formula, symmetry, system, theory, remark, result, lab value
orthorhombic intermetallic Hf2AlSn3, Amm2, -, r²SCAN, -, states at the Fermi level 0.27 per eV per atom, -
orthorhombic calcium cobalt oxide (CaCo2O4), Cmcm, -, r2SCAN+U, -, volume 10.4 Å³ per atom, -
cubic ThO2(110)/orthorhombic Ge2ON2(110), -, -, r2SCAN+rVV10 with HSE06 band edges, -, valence offset (film less substrate) -0.209 eV; conduction offset (film less substrate) 1.36 eV, -
triclinic NaHAt, P-1, -, r2SCAN+rVV10, -, distance to the next valence band 0.09 eV, -
"rhombohedral PdCoO2(0001)/cubic ThN(111) interface, lattice match 2", -, -, r2SCAN+rVV10, -, work of separation 6.45 J/m²; shortest distance across 2.21 Å; contact potential 4.19 eV, -
tetragonal intermetallic MnCu3Zn4, P4/mmm, +1.5% equibiaxial strain in (100), GGA-PBEsol, -, volume 12.6 Å³ per atom, -
hexagonal Sr(10-10)/tetragonal Ba2ZrO4(001) interface, -, -, r2SCAN+rVV10, -, shortest distance across 2.42 Å; interface dipole 1.98 eV, -
orthorhombic Cu2ZnSnS4 (copper zinc tin sulphide), Pmn2_1, "point defect N_S, site 2a: 0 0.67 0.38", DD-RSH-CAM, further charges may be stable, transition level above valence band (0/-1) 1.30 eV; transition level below conduction band (0/-1) 0.38 eV, -
monoclinic platinum palladium germanide (Pt3PdGe4), Pm, -, HSE, -, density of states within about 0.2 eV of the Fermi level 0.232 states/eV per atom, -
monoclinic C12H16CaK2N12O16 (22-1) surface, C2/m, "outermost layer HO (out of HON), subsurface H (out of C2H2ON), CN (out of CHN), HO2, a half-occupied layer of K2C2, HON, H (out of CHN), C2HON (out of C2H2ON), N (out of HON) and CHON", r2SCAN+rVV10, -, outer atoms move out from slab middle (O) -0.27 Å; outer atoms move out from slab middle (H) 0.08 Å, -
triclinic SrTaSO7, P-1, -, r²SCAN, -, volume 13.7 Å³ per atom, -
Cd(0001) on Pt2Si(112) (ThH2 structure), -, -, r2SCAN+rVV10, -, work of separation 1.76 J/m²; work of adhesion (at most twice the metal's surface energy) 0.92 J/m²; contact angle 0 degrees; spacing 2.44 Å, -
K2TiN2, P-3m1, -1.2% biaxial strain in the (0001) plane, PET-OMat-S (machine-learned potential), -, "energy relative to the unstrained cell 3.049 meV/atom; mean in-plane stress, positive in tension -2.186 GPa", -
triclinic C12H14N4O6Zn, P-1, -, PET-OMAD-S+D3(BJ) (machine-learned potential), -, volume 9.2 Å³ per atom, "volume 9.92 Å³/atom (293 K, diffraction)"
BaGa2Si2, Cmcm, -, r²SCAN, -, interband ε2 (3 eV) 26; interband ε2 (5 eV) 7.6, -
trigonal ZnS2O6F2, P-3, T/K = 300, r2SCAN+rVV10, -, frequency below which heat is carried (50%) 52 cm-1; frequency below which heat is carried (90%) 143 cm-1, -
PbMgZn2Se2Te2, Cm, on the lattice of PbZn2CdSe2Te2, HSE, doubtful: this method may have relaxed the cell to another structure than the given one, lowest optical phonon at the zone centre (negative if imaginary) 30.67 cm⁻¹, -
orthorhombic copper cobalt fluoride (CuCoF4), Cmmm, -, r2SCAN+U, -, energy above hull 19 meV/atom; density 4.83 g/cm³, -
trigonal barium palladium tin oxide (Ba3PdSn2O9), P-3m1, -, r²SCAN, -, highest polar longitudinal frequency 758 cm-1, -
orthorhombic intermetallic Ni3Au2AgBi2, Amm2, -, r²SCAN, -, computed band gap 0.00 eV, -
GaSnSbO6, Pnc2, -, r²SCAN, -, formation energy -1.81 eV per atom, -
CaZr2TeO8, Cmmm, +3% biaxial strain in the (001) plane, SevenNet-l3i5+D3(BJ) (machine-learned potential), without LO-TO splitting, highest zone-center phonon frequency 719 cm⁻¹, -
monoclinic Ti6GeSb, C2/m, superlattice with a 2 + 2 repeat, GGA-PBEsol, -, volume 16.3 Å³ per atom, -
triclinic yttrium silver copper fluoride (YAg2CuF8), P-1, -, r²SCAN, -, elastic constant (C45) -12.2 GPa; elastic constant (C46) -1.4 GPa; elastic constant (C56) -3.4 GPa, -